monoclinic hafnium oxide (space group #14) was studied in QSGW, where its minimum direct band gap (QSGW) equals 7.49 eV. Measurements on it find a smallest direct gap of 5.61 eV (monoclinic, powder, 300 K, diffuse reflectance).